compound; space group; case; method; remark; result; measured
AlNiPt₄; Cmmm, No. 65; -; r²SCAN; -; "volume dependence of the magnetic moment, ∂ln m/∂ln V 0.89; bulk modulus B 238 GPa"; -
AlHg₂KS₄; I222, No. 23; -; r2SCAN+rVV10; -; "density of states effective mass for electrons 0.30 m₀; Nc at 300 K 4.1e+18 cm^-3; E_CB2 − E_CB1 2.82 eV; hole effective mass mp* 1.8 m₀; density-of-states mass md* for holes 2.0 m₀; effective density of states at the valence band edge at 300 K 7.3e+19 cm^-3"; -
Au₄Ca₂Mg₃; P2₁/c, No. 14; -; r²SCAN; -; N(EF) including spin-orbit coupling 0.38 per eV per atom; -
C₂NbTi; P4/mmm, No. 123; -; r²SCAN; -; "G-modulus 215 GPa; tensile modulus 517 GPa; Poisson's ratio (μ) 0.20; ρ 6.37 g/cm3; bulk modulus B 290 GPa; AU 0.06"; -
MgHg4Se2Te3; R3m; on the lattice of CdHg4Se2Te3; GGA-PBEsol; -; lowest zone-center optical phonon frequency (negative if imaginary) 15.39 cm⁻¹; -
ZrTa2Nb; P4/mmm; -; r²SCAN; -; "Vzz at the Zr nucleus -4.79 ×10²¹ V/m²; η of the EFG at Zr 0.00; unsigned quadrupole coupling constant (QCC) of Zr 20.4 MHz; Zr NQR frequency ν_NQR (highest line) 6.12 MHz; Vzz at the Ta nucleus 3.69 ×10²¹ V/m²; η of the EFG at Ta 0.00"; -
FeO₅PZn; Cc, No. 9; -; r2SCAN+U; -; formation energy -2.07 eV/atom; -
kotoite (magnesium orthoborate); -; -; r²SCAN; -; specific isochoric heat capacity cv at T = 298 K 0.897 J/g·K; -
cadmium chromium selenide spinel; -; -; r2SCAN+D4; -; bulk modulus B0 76 GPa; bulk modulus 81 GPa (powder, 300 K, synchrotron XRD in helium)
Fe₅Mn₅Si₆; Amm2, No. 38; -; r²SCAN; -; G-modulus 81 GPa; -
Ra2MgPuO6; Fm-3m; -; r²SCAN; -; atomic volume 15.2 Å^3/atom; -
ZrIrPtZn; I-4m2; -; LDA; -; formation energy -0.80 eV/atom; -
ordered Hf₀.₂₅Ti₀.₇₅N; R3̄m, No. 166; -; r²SCAN; -; "ρ 7.82 g/cm3; formation energy with respect to competing phases 34 meV atom⁻¹; cohesive energy per atom 6.85 eV/atom; electronic density of states at the Fermi level N(EF) 0.39 per eV per atom"; -
BNb₄Si; P4/mcc, No. 124; -; r²SCAN; -; mean imaginary dielectric constant ε₂ due to interband transitions at wavelengths of 800 to 2500 nm 40; -
YMg5Rh6; Cmmm; -; r²SCAN; -; "11 component of the elastic stiffness tensor in Voigt notation 208 GPa; 12 component of the elastic stiffness tensor in Voigt notation 72.2 GPa; 13 component of the elastic stiffness tensor in Voigt notation 91.8 GPa; 22 component of the elastic stiffness tensor in Voigt notation 209 GPa; 23 component of the elastic stiffness tensor in Voigt notation 89.4 GPa; 33 component of the elastic stiffness tensor in Voigt notation 192 GPa"; -
CaNTa₃; Cmcm, No. 63; -; MACE-MPA-0 (machine-learned potential); -; lowest zone-center optical phonon frequency (negative if imaginary) 39.60 cm⁻¹; -
CGa₂NZr₆; C2/m, No. 12; (1+1) SL; SevenNet-0 (machine-learned potential); -; Debye temperature from elastic constants 301.8 K; -
CuBeSe2; P-4m2; spin-orbit: if heavy; r²SCAN; -; "phonon-limited resistivity at 300 K along the most conductive direction (r2SCAN, with any spin-orbit correction) 27.08 μΩ-cm; resistivity anisotropy ρ_max/ρ_min (r2SCAN, with any spin-orbit correction) 2.46; ρph(77 K) from Ziman's resistivity formula 5.94 μΩ-cm; r2SCAN phonon-limited temperature coefficient of resistivity α at 300 K with any correction for spin-orbit coupling 0.369 % per K; Drude relaxation time at 300 K (r2SCAN, with any spin-orbit correction) 14.1 fs; Drude plasma energy at the r2SCAN level, with any correction for the spin-orbit interaction 3.20 eV"; -
GdNiO₄Sr; I4mm, No. 107; -; r²SCAN; -; "G-modulus 88 GPa; tensile modulus 223 GPa"; -
BiBr₆Cs₂Li; Fm3̄m, No. 225; -; r2SCAN+rVV10 shifted to the HSE06 gap; -; "photon energy at which the direct absorption coefficient reaches 10 μm⁻¹ 4.16 eV; optical absorption coefficient for vertical transitions at a wavelength of 589 nm 0.00 per μm; limiting efficiency of a 0.5-micrometre-thick solar cell based on the direct absorption spectrum 0.0 %"; -
Se₁₀Sn₄Y₉; Cm, No. 8; -; r2SCAN, from the optical spectrum; -; plasma frequency of the Drude term 3.49 eV; -
B₂Ir₂LaN; I4/mmm, No. 139; uniaxially strained by +1.6% along [001], zero transverse strain; LDA; -; "D(E) averaged from about 0.2 eV below to about 0.2 eV above EF 0.204 states/eV per atom; energy relative to the unstrained structure 3.572 meV atom⁻¹; uniaxial normal stress (compression negative) 5.896 GPa"; -
O₁₂P₃RbTh₂; C2/c, No. 15; -; r2SCAN with spin–orbit coupling; -; "spin splitting of the valence band 0.00 meV; α (VB spin splitting) 0.00 eV Å; spin-splitting energy ΔE (CB) 0.00 meV; k-linear conduction-band spin-splitting coefficient 0.00 eV Å"; -
cubic CaF₂(110) on an orthorhombic SrRuO₃(100) substrate; -; -; r2SCAN+rVV10; this method missed its lab check; film's static dielectric constant along the surface normal 6.98; -
Cu6Sn2SiS9; C2; -; r2SCAN+rVV10; -; atomic volume 18.9 Å^3/atom; -
La₂S₂Se; Immm, No. 71; -; r2SCAN+rVV10; -; "11 component of the elastic stiffness tensor in Voigt notation 93.4 GPa; 12 component of the elastic stiffness tensor in Voigt notation 31.1 GPa; 13 component of the elastic stiffness tensor in Voigt notation 32.2 GPa; 22 component of the elastic stiffness tensor in Voigt notation 100 GPa; 23 component of the elastic stiffness tensor in Voigt notation 41.3 GPa; 33 component of the elastic stiffness tensor in Voigt notation 65.0 GPa"; -
CaHfO₇Ti₂; P1̄, No. 2; substitutional Li impurity at the Ca site, 2i site at (0.0, 0.25, 0.01), under the growth conditions most favorable for the defect; r2SCAN with HSE06 band edges; -; "formation energy at the VBM for charge state +2 -0.32 eV; formation energy at the VBM for charge state +1 0.75 eV; formation energy at the VBM for charge state -1 3.00 eV"; -
C₈H₁₀Br₂CdN₆O₂; P1̄, No. 2; -; r2SCAN+rVV10; -; "nitrogen 2p occupation number per atom 4.0; occupied N 2p band center relative to the valence band maximum -5.46 eV; hydrogen 1s occupation number per atom 0.6; occupied H 1s band center relative to the valence band maximum -7.04 eV; bromine 4p occupation number per atom 5.7; occupied Br 4p band center relative to the valence band maximum -0.92 eV"; -
Ba2Mg3F10; C2/m; S on F's site, site 4i at 0.37 0 0.26, in the growth that favours it most; r2SCAN with HSE06 band edges; further charges may be stable; midgap formation energy 3.05 eV; -
YGaB2O6; R-3; -; GGA-PBEsol; -; electron effective mass m* 0.66 m₀; -
B₄Ir₃La₂Rh₃; P2/m, No. 10; 193Ir Mössbauer spectrum; r²SCAN; -; mean isomer shift δ with respect to metallic iridium 0.23 mm/s; -
CoIr₂NiTa₂Zn₂; P4̄m2, No. 115; -; r²SCAN; -; formation energy -0.43 eV/atom; -